DFT results

When orthorhombic LaYO3 (Pnma) is calculated with an estimate of Ce³⁺'s light (PBEsol ΔSCF and a learned potential's force constants, scaled to measurement), the estimated Ce³⁺ 5d→4f emission energy is 3.45 eV.